Crystal & Space group & Case & Theory & Volume [Å³ per atom] & measured \\
\hline
LaSi$_2$ & P6/mmm & - & GGA-PBEsol & 20.9 & - \\
GaZnMg$_3$ & C2/m & - & r²SCAN & 19.6 & - \\
Ti2W2C3 & C2/m & - & r²SCAN & 11.2 & - \\
UYRa$_2$O$_6$ & I4/m & - & r²SCAN+U & 17.1 & - \\
Re$_3$B & Cmcm & - & B3LYP & 12.6 & volume = 12.21 Å³/atom (diffraction) \\
Ni$_2$HfSi$_2$ & I4/mmm & - & DFT-LDA & 13.0 & - \\
AgNi$_6$Ir & Fmmm & - & GGA-PBEsol & 11.7 & - \\
GaYF$_6$ & Fm$\bar{3}$m & - & GGA-PBEsol & 16.6 & - \\
BAl$_4$As$_4$Sb & I$\bar{4}$m2 & - & DFT-LDA & 21.5 & - \\
TlPF6 & R-3m & - & r²SCAN & 14.7 & TlPF6 (Pa-3): volume = 15.64 Å³/atom (diffraction) \\
Zn$_3$HgCdTe$_5$ & R3m & - & Stillinger-Weber (force field) & 30.4 & - \\
Ba$_2$BrF$_3$ & P$\bar{3}$m1 & - & r²SCAN & 22.0 & - \\
NbRa$_2$F$_8$ & Cm & - & r²SCAN & 16.5 & - \\
Pt$_2$K$_4$Te$_3$Se & Cm & (100) biaxial strain, ε = +0.8% & MACE-MPA-0 (machine-learned potential) & 32.6 & - \\
NbOsO$_4$ & Pca2$_1$ & - & r²SCAN & 11.0 & - \\
YMgAl4 & F-43m & - & GGA-PBEsol & 19.3 & - \\
VTa$_2$F$_{12}$ & P$\bar{1}$ & - & r²SCAN+U+rVV10 & 13.4 & - \\
Cd$_5$S$_2$Te$_3$ & I$\bar{4}$m2 & - & Stillinger-Weber (force field) & 30.1 & - \\
SnSe & P63/mmc & - & r²SCAN+rVV10 & 27.1 & SnSe (Fm-3m): volume = 27.27 Å³/atom (diffraction) \\
CoTi & Pm$\bar{3}$m & -1.2% strain applied along the [111] axis & vdW-DF & 13.6 & - \\
SnCd2Hg2Se5 & I-4m2 & - & GGA-PBEsol & 30.1 & - \\
CoMoZrHf & P4mm & - & MS-B86bl & 17.1 & - \\
Ga$_4$AgCa & Cmcm & - & r²SCAN & 19.4 & - \\
Al$_5$Mg$_3$Ca$_4$ & P6$_3$/mmc & - & r²SCAN+rVV10 & 23.4 & - \\
AgNi$_3$Ru$_2$ & P4/mmm & - & MACE-MPA-0 (machine-learned potential) & 13.1 & - \\
Np$_2$CaBa$_3$O$_9$ & C2 & - & r²SCAN+U & 16.6 & - \\
VZrNaO$_5$ & C2/c & - & r²SCAN & 13.9 & - \\
SnPt$_2$Sr$_2$ & C2/c & - & r²SCAN & 25.1 & - \\
Ni$_2$Mn & P2$_1$/m & - & SevenNet-0 (machine-learned potential) & 11.3 & - \\
Na$_3$Y$_2$B$_3$O$_9$ & Amm2 & - & r²SCAN & 11.0 & - \\
Ti6Si2P & P-62m & - & r²SCAN & 15.3 & - \\
Sc$_4$As$_3$N & Pm$\bar{3}$m & - & GGA-PBEsol & 17.9 & - \\